Calculated properties

V_Se in HgCd2SeS2 (space group Cmc21) (in the growth that favours it most) was studied in r2SCAN+rVV10 with HSE06 band edges (remark: further charges may be stable), where its formation energy for EF in the middle of the band gap equals 1.31 eV.

ScZr (space group C2/m) was studied in r2SCAN, where its calculated band gap Eg equals 0.00 eV.

Within r2SCAN, a random alloy of CuAlS1.5Se0.5 (space group I-42d) is found to have a formation enthalpy of -0.91 eV atom⁻¹.

GaOCl (space group Pca21) was studied in HSE06+D3, where its net magnetization equals 0.00 μB per atom.

Within r2SCAN, La2In3Sn (space group Pmm2) is found to have an abs. cross section per particle volume (small sphere in water, 400–700 nm) of 15 μm²/μm³ and an abs. cross section per particle volume (small sphere in water, 700–1350 nm) of 4.3 μm²/μm³.

Within r2SCAN, SrGe2O5 (space group C2/c) is found to have an average phonon wavenumber of 385 cm^-1, a Debye temperature ΘD based on the mean phonon frequency ⟨ω⟩ of 739 K, a phonon zero-point energy EZP of 71.7 meV/atom and a constant-volume specific heat (Cv, 298 K) of 0.471 J/g·K.

Within r2SCAN, CeCoCd (space group Cmcm) is found to have a mean interband ε″ (800–2500 nm) of 39.

Within r2SCAN+rVV10, the (2 0 -1) Sn4Se3S2 surface (space group C2/m) (top layer Sn, then Se) is found to have an electron work function of 4.43 eV.

tetragonal ZnGa2Te4(100) covered by tetragonal Pb2ZrTiO6(110) [perovskite (100)] was studied in r2SCAN+rVV10, where its W_sep equals 0.29 J/m², its shortest interatomic distance across the interface equals 2.99 angstrom and its interfacial dipole equals 0.22 eV.

Within HSE12s, tetragonal Nb5Ge3 (+1% biaxial strain in the (100) plane, other dimensions held) is found to have a DOS within ~0.4 eV of EF of 0.364 states/eV per atom.

Within r2SCAN+U, V2Mo3O14 (space group Pc) is found to have a theoretical density of 4.06 g/cm³ and a formation energy with respect to competing phases of 22 meV/atom.

Li2BaMnV2O8 (space group P-3) was studied in HSE06, where its clamped-ion dielectric permittivity ε(∞) equals 3.69, its RI equals 1.92, its birefringence Δn equals 0.053, its optical reflectivity at photon energies below Eg equals 0.100 and its electronic dipole polarizability equals 19.7 Å³ per formula unit.

InBi (space group Fm-3m) was studied in PET-OMAD-S (machine-learned potential) (remark: without LO-TO splitting), where its highest optical phonon frequency at Γ equals 91 cm^-1.

Fm-3m LaTe(100) on P-4m2 AlInAs2(100) [zincblende (110)] was studied in r2SCAN+rVV10, where its shortest interatomic distance across the interface equals 2.89 angstrom and its interfacial dipole equals -1.73 eV.

Within HSE06, CuInTe2 (space group I-42d) (-1% uniaxial strain along [100]) is found to have a calculated Eg^dir of 1.010 eV, an E(ε) − E(0) of 0.339 meV/atom and a uniaxial normal stress (compression negative) of -0.360 GPa. As measured, unstrained CuInTe2 (chalcopyrite, I-42d) has a band gap of 0.96 eV (300 K).

Within r2SCAN, NiInNbSe3 (space group P21/m) is found to have a per-atom electron population of the occupied Ni(3d) states of 8.8, an occupied Ni 3d band center relative to the Fermi level of -2.14 eV, a per-atom electron population of the occupied In(5s) states of 1.8, an occupied In 5s band center relative to the Fermi level of -4.02 eV, a per-atom electron population of the occupied In(5p) states of 1.1 and a per-atom electron population of the occupied Nb(4d) states of 4.1.

Within r2SCAN, a self-trapped electron in Zn2WO4 (space group C2/c) is found to have a trapping energy of 0.22 eV, an energy level below the conduction band minimum of 0.66 eV, a lattice deformation energy of 0.44 eV and a hopping barrier of 0.07 eV.

Within r2SCAN+SOC, electrons in SbS (space group P-3m1) (remark: The undoped crystal's own electrons and holes change the coefficient by 10 μV/K or more up to 10¹⁹ per cm³ at 300 K, up to 10²⁰ at 600 K and up to 10²⁰ at 900 K, and the second set's often at heavier doping and lower temperature too. Those values hang on the gap, and on giving electrons and holes the same relaxation time. r2SCAN usually makes a gap too narrow. HSE06 gives these bands a gap of 0.05 eV) is found to have a S (600 K, doping 1e+18 cm⁻³) of -30 μV/K, a S (600 K, doping 1e+19 cm⁻³) of -32 μV/K, a S (600 K, doping 1e+20 cm⁻³) of -36 μV/K and a S (600 K, doping 1e+21 cm⁻³) of -69 μV/K.

Within r2SCAN, gruzdevite (Cu6Hg3Sb4S12) is found to have a minimum Cu–S interatomic distance of 2.28 angstrom, a minimum Sb–S interatomic distance of 2.45 angstrom and a minimum Hg–S interatomic distance of 2.55 angstrom.

Within r2SCAN+rVV10, BaBiSb (space group Cmcm) is found to have a zz component of the Ba electric-field-gradient tensor in its principal axis system of -1.74 ×10²¹ V/m², a Ba quadrupolar asymmetry parameter ηQ of 0.38, a modulus of the barium nuclear quadrupole coupling e²Qq/h of 9.92 MHz, a frequency of the uppermost Ba NQR line of 5.08 MHz, a zz component of the Bi electric-field-gradient tensor in its principal axis system of -97.3 ×10²¹ V/m² and a Bi quadrupolar asymmetry parameter ηQ of 0.10.

palladium pyrophosphate (space group C2/c) was studied in HSE06, where its calculated band gap Eg equals 2.87 eV.

K2ErSbTe4 (space group P2/m) was studied in HSE06 (remark: 4f levels left out), where its calculated Eg^dir equals 1.80 eV, its calculated Eg^SOC equals 1.60 eV and its calculated smallest direct gap including spin–orbit coupling (SOC) equals 1.62 eV.

PbHgI2 (space group R3m) was studied in r2SCAN+rVV10, where its Pb quadrupolar asymmetry parameter ηQ equals 0.00.

Within r2SCAN+rVV10, P42/mnm CoGa3(100) on Im-3m Fe(100) is found to have a W_sep of 3.79 J/m² and a shortest interatomic distance across the interface of 2.43 angstrom.

Rb4NaMn3Br12 (space group Im-3m) was studied in r2SCAN+U+rVV10, where its minimum Mn–Br interatomic distance equals 2.54 angstrom, its minimum Na–Br interatomic distance equals 2.80 angstrom and its minimum Rb–Br interatomic distance equals 3.78 angstrom.

Ca2ScRh4As3 (space group P-4m2) was studied in r2SCAN, where its V/N equals 18.1 Å³/atom.

CdSnAsSb (space group Cm) was studied in HSE06, where its V/N equals 31.7 Å³/atom.

Within PBEsol, Cs4Cu3AgO4 (space group Fmm2) (remark: doubtful) is found to have a low-frequency dielectric constant of 8.5.

Within GAM, B1 gallium phosphide is found to have a V/N of 17.1 Å³/atom. Experiment gives GaP (F-43m) a volume of 20.24 Å³/atom (diffraction).

K_Ba in barium metatantalate (space group P-31m) was studied in r2SCAN with HSE06 band edges, where its E(-/0) - E_VBM equals 1.04 eV and its E_CBM - E(-/0) equals 4.89 eV.

Within PBEsol, Hf3Pt2NiAl3 (space group P-62m) is found to have a formation enthalpy of -0.90 eV atom⁻¹.

Within r2SCAN shifted to the HSE06 gap, Ag3SiF7 (space group Cm) is found to have a long-wavelength refractive index of 1.65, a clamped-ion dielectric permittivity ε(∞) of 2.72, an index of refraction n for 589 nm light of 1.68, a birefringence Δn at long wavelengths of 0.072, a birefringence at 589 nm of 0.086 and an Abbe number of 31.